DFT (r2SCAN) run on Ba3Pd7In2 (R-3m) finished: computed energy gap = 0.00 eV
hybrid DFT (HSE06) run on Lu3Ga5O12 (Ia-3d) finished: computed energy gap = 5.21 eV; vs experiment: optical gap = 5.53 eV (295 K, absorption onset)
hybrid DFT (HSE06) run on hexagonal La2O3 (P-3m1), Sr-for-La substitution neighboring an Y-for-La substitution finished: magnetic moment (q = 0) = 1 μB, magnetic moment (q = -1) = 0 μB
r2SCAN+rVV10 run on Ca2As (Cmcm) finished: hull distance = 84 meV/atom, E_coh per atom = 3.59 eV/atom, density = 3.05 g/cm^3
HSE06+D3(BJ) run on HfSn2S4Se2 (Cm), +2.4% biaxial strain in (001), no Poisson relaxation finished: computed minimum vertical band gap = 1.413 eV, energy difference ΔE with respect to the unstrained lattice = 12.77 meV/atom, average of the two in-plane principal stresses (tension taken as positive) = 3.565 GPa
r2SCAN+D4 run on Ge2Te3 (R-3m) finished: shear modulus μ = 7 GPa, Young's modulus of elasticity = 19 GPa
DFT-PBEsol run on B19 WIr (Pmma), (110) face, 10.5 Å thick layer finished: specific surface energy = 3.69 J/m2
DFT (r2SCAN) run on V12AlSn3 (Pmmm) finished: bulk resistivity times mean free path along the axis where the product is largest = 53.5 ×10⁻¹⁶ Ω m²